Q: What does HSE06 give for an oxygen–silicon defect pair (O_P–Si_In) in ZB InP?
A: The metastable (+/2+) charge transition level above the VBM is 1.03 eV, the metastable (+/2+) charge transition level below the CBM is 0.33 eV, the metastable (0/+) charge transition level above the VBM is 0.56 eV and the metastable (0/+) charge transition level below the CBM is 0.79 eV.

Task: estimate the PET-MAD-S 1.6 (machine-learned potential) result for C1 Ge4 Si1 (P3m1) (remark: without LO-TO splitting).
Answer: highest phonon wavenumber at q = 0 (without LO–TO splitting) 635 cm^-1

Task: estimate the r2SCAN result for the (100) facet of Ba8 Cu1 In2 (C2/m) (top layer half a plane of Cu, then Ba).
Answer: surface energy 0.38 J/m²

Q: What does PET-OMAD-S (machine-learned potential) give for Al1 As3 Ga3 P1 (R3m) (-1.2% isotropic strain within the (112̄0) plane)?
A: The lowest ω_opt(Γ) (< 0 if imaginary) is 44.60 cm^-1.

Task: estimate the r2SCAN result for Bi1 Cd2 F8 Na1 (I4/mmm).
Answer: me* (∥ ab) 0.65 m_e and electron mass parallel to the c-axis 3.0 m_e

Task: estimate the r2SCAN+SOC result for Heusler Mn2VAl (Fm-3m) (remark: doubtful).
Answer: density of states within about 0.2 eV of the Fermi energy 0.631 states/eV per atom, largest atomic spin magnetic moment 1.772 μB and largest absolute orbital contribution to an atom's magnetic moment 0.023 μB
Measurements on Mn2VAl (Fm-3m) find an ordered moment of 1.5 μB (L21, for Mn, 298 K, neutron powder diffraction).

Task: estimate the r2SCAN result for Cu1 Si1 Ta4 (I422).
Answer: per-atom electron population of the occupied Ta(5d) states 4.1, EF-referenced center of mass of the occupied Ta 5d partial DOS -2.27 eV, per-atom electron population of the occupied Cu(3d) states 9.5, EF-referenced center of mass of the occupied Cu 3d partial DOS -4.18 eV, per-atom electron population of the occupied Si(3p) states 3.1 and EF-referenced center of mass of the occupied Si 3p partial DOS -4.10 eV

Q: What does r2SCAN+rVV10 give for CsReBr4 (Pbca)?
A: The modulus of rigidity (G) is 5.2 GPa, the elastic modulus is 13.6 GPa, the lateral contraction ratio ν is 0.30, the mass per unit volume is 5.24 g/cc, the bulk modulus (K) is 11.5 GPa and the Ranganathan–Ostoja-Starzewski anisotropy index is 1.9.
Measurements on CsReBr4 (Pbca) find a density of 5.11 g/cm³ (single crystal, X-ray density, X-ray diffraction).

Q: What does r2SCAN with HSE06 band edges give for a magnesium vacancy defect in ordered Mg₀.₈Zn₀.₂O (C2/m) (Wyckoff 4i, x = 0.2, y = 0, z = 0.8, growth conditions giving the defect its lowest formation energy)?
A: The ΔHf (EF = E_VBM + Eg/2) is 0.87 eV.

Task: estimate the BEEF-vdW result for In3Al2AsSb4 (R3m).
Answer: lowest ω_opt(Γ) (< 0 if imaginary) 23.80 cm^-1

Q: What does r2SCAN+U give for Cu2 H1 Li3 O14 P4 (P1̄)?
A: The per-atom electron population of the occupied O(2p) states is 5.1 and the mean energy of the filled oxygen 2p states measured from the valence band edge is -2.99 eV.

Task: estimate the r2SCAN result for H4 Mn1 Rh3 (Pm3̄m).
Answer: enthalpy of formation -0.14 eV per atom

Q: What does r2SCAN give for CaMgSnO4 (Imma)?
A: The frequency of the strongest IR mode is 385 cm^-1, the intensity of the strongest infrared line is 1268 km/mol, the infrared intensity sum is 4279 km/mol and the highest polar LO phonon frequency is 701 cm^-1.

Q: What does HSE06 give for ThO2 (Fm-3m)?
A: The second-order elastic constant C33 is 384 GPa, the second-order elastic constant C44 is 79.2 GPa and the second-order elastic constant C66 is 79.2 GPa.
In experiments on ThO2 (Fm-3m), the C44 is 79.7 GPa (fluorite, single crystal, 300 K, ultrasonic pulse-echo).

Q: What does r2SCAN with HSE06 band edges give for an iridium vacancy defect in Al1 Fe1 Ir1 Ti1 (F4̄3m)?
A: The (-/0) charge transition level above the VBM is 0.00 eV, the (-/0) charge transition level below the CBM is 1.62 eV, the (2-/-) charge transition level above the VBM is 0.01 eV, the (2-/-) charge transition level below the CBM is 1.61 eV, the (3-/2-) charge transition level above the VBM is 0.03 eV and the (3-/2-) charge transition level below the CBM is 1.59 eV.

Q: What does r2SCAN+rVV10 give for C₁₅H₁₆O₃S (Pc)?
A: The CBM effective mass is 3.50 m_e.

Q: What does r2SCAN give for TiAl3-type Pd₃Tl?
A: The modulus of rigidity (G) is 41.5 GPa, the elastic modulus is 114 GPa, the lateral contraction ratio ν is 0.37, the mass per unit volume is 13.2 g/cc, the bulk modulus (K) is 150 GPa and the Ranganathan–Ostoja-Starzewski anisotropy index is 1.5.

Task: estimate the HSE06 result for antisite zinc on the gallium site in melt-quenched amorphous InGaZnO₄ (remark: this method missed its lab check; a learned potential made the glass; only 3 of 6 sites gave a value).
Answer: σ of the vertical level E − EV over sites, q = -1 → 0 0.04 eV

Q: What does r2SCAN give for Mn1 Ni8 Sc3 (R3m)?
A: The largest local moment is 4.03 μB, the magnetic polarization J is 0.40 T, the Fermi-level spin polarization magnitude is 46 % and the ferromagnetic stabilization energy relative to the lowest competing magnetic order is 19 meV per magnetic atom.

Q: What does SCAN+rVV10 give for Ga1 Pd1 Sc1 (P6₃/mmc)?
A: The density of states within about 0.2 eV of the Fermi energy is 0.409 states/eV per atom and the structural energy difference relative to the Pnma form is 14.11 meV atom⁻¹.

Q: What does HSE06 give for MgBeGeSiAs4 (I-4)?
A: The lowest ω_opt(Γ) (< 0 if imaginary) is 95.06 cm^-1.

Task: estimate the r2SCAN+rVV10 result for emplectite BiCuS₂ (001)/cubic GaSb (100).
Answer: ideal work of separation 0.53 J/m² and minimum distance across the interface d_min 2.37 Å

Task: estimate the r2SCAN+rVV10 result for At6 Fr2 Na1 Yb1 (Fm3̄m).
Answer: quadrupole asymmetry parameter for astatine 0.00

Q: What does r2SCAN give for Ru1 Ti1 V1 (Cmcm)?
A: The minimum titanium–ruthenium bond distance d_min is 2.59 Å and the minimum vanadium–ruthenium bond distance d_min is 2.63 Å.

Task: estimate the HSE06 result for In on Cd's site in MgCdSi2As4 (I-4).
Answer: (0/+) charge transition level above the VBM 1.86 eV and (0/+) charge transition level below the CBM 0.03 eV

Q: What does HSE06+D3(BJ) give for neutral antisite tellurium on the titanium sublattice in Te2 Ti1 (R3̄m) (cell size N_atoms = 36)?
A: The density of states within about 0.4 eV of the Fermi energy is 0.312 states/eV per atom.

Task: estimate the r2SCAN with HSE06 band edges result for a silver vacancy defect in Ag2 Ga1 S4 Y1 (P1) (Wyckoff position 1a (0.22, 0.94, 0.44)) (remark: further charges may be stable).
Answer: (-/0) charge transition level above the VBM 0.55 eV and (-/0) charge transition level below the CBM 1.20 eV

Task: estimate the r2SCAN+rVV10 result for Na1 Pm1 Te2 (R3̄m).
Answer: minimum promethium–tellurium bond distance d_min 3.15 Å and minimum sodium–tellurium bond distance d_min 3.23 Å

Task: estimate the r2SCAN result for C4 Os1 Sc3 (C2/m).
Answer: modulus of rigidity (G) 131 GPa, elastic modulus 323 GPa, lateral contraction ratio ν 0.23, mass per unit volume 6.71 g/cc, bulk modulus (K) 196 GPa and Ranganathan–Ostoja-Starzewski anisotropy index 0.19

Task: estimate the r2SCAN result for B3 Ru1 V1 (Cmcm).
Answer: elastic constant C44 209 GPa, elastic constant C55 199 GPa and elastic constant C66 167 GPa

Q: What does r2SCAN with HSE06 band edges give for an oxygen vacancy defect in O6 V2 Zn1 (Pbcn) (Wyckoff 8d, x = 0.08, y = 0.12, z = 0.6) (remark: further charges may be stable)?
A: The (+/2+) charge transition level above the VBM is 2.67 eV and the (+/2+) charge transition level below the CBM is 0.83 eV.

Task: estimate the r2SCAN+rVV10 result for rhombohedral Al₂O₃ (011̄2)/quartz-type AlAsO₄ (011̄2).
Answer: minimum distance across the interface d_min 1.76 Å